Simulation summary

## RbCsK₃F₅ (space group No. 8)
r²SCAN results
formation enthalpy: -2.88 eV atom⁻¹

## tetragonal SrC₂
HSE06 results
theoretical minimum direct band gap: 3.80 eV

## MoSi2-type Ti2Pd (space group I4/mmm), -1.5% biaxial strain in the (100) plane
r²SCAN results
average volume per atom: 15.7 A^3/atom
experiment: unstrained Ti2Pd (I4/mmm): volume = 16.00 Å³/atom (diffraction)

## SrCa₇Mn₈O₂₁ (space group No. 1)
r2SCAN+U results
g(EF): 0.099 per eV per atom

## MnAg7 (space group Fm-3m)
r²SCAN results
elastic tensor component C11: 122 GPa
elastic tensor component C12: 90.6 GPa
elastic tensor component C44: 46.0 GPa

## La₃Rh₂Si₄ (space group No. 12)
r²SCAN results
average volume per atom: 21.9 A^3/atom

## Mg2CdS3 (space group Fdd2), S vacancy, site 16b at 0.01 0.08 0.88
r2SCAN with HSE06 band edges results
remark: further charges may be stable
luminescence band width at 300 K for capture of a hole by the defect with charge +1: 0.60 eV

## BaY₂TiO₆ (space group No. 146)
r²SCAN results
magnetic moment: 0.00 μ_B/atom

## CSe₂ (space group No. 167), pressurized to 1 GPa
HSE06+D3 results
absorption edge at α = 10 μm⁻¹: 3.170 eV
reflectivity at 589 nm: 18.64 %
refractive index at a wavelength of 589 nm: 2.520
extinction coefficient k at 589 nm: 0.000
refractive index at a wavelength of 193 nm: 1.393
extinction coefficient k at 193 nm: 0.193

## NaMn6(P3O10)(P2O7)2 (space group P21/m)
r2SCAN+U results
distance to the convex hull: 0.0 meV per atom
density: 3.52 g cm⁻³

## Zn₄BeS₅ (space group No. 119)
r2SCAN+rVV10 results
compression modulus: 85 GPa

## Sr₂Zr₃O₈ (space group No. 12)
HSE06 results
theoretical electronic band gap: 5.51 eV

## CaMg(TeO3)2 (space group Pnma)
r²SCAN results
average volume per atom: 14.3 A^3/atom

## AsS (space group No. 60)
HSE06 results
theoretical minimum direct band gap: 1.21 eV
theoretical Eg^SOC: 1.20 eV
experiment: AsS (realgar, P21/c): optical gap = 2.4 eV (photoconductivity)

## Ir₅InAl₄ (space group No. 123)
GGA-PBEsol results
softest optical mode frequency at q = 0 (negative if unstable): 49.26 1/cm

## BaCu₂(AsO₄)₂ (space group No. 2)
r²SCAN results
me* (7° from [011]): 29 m_0
me* (13° from [11−1]): 41 m_0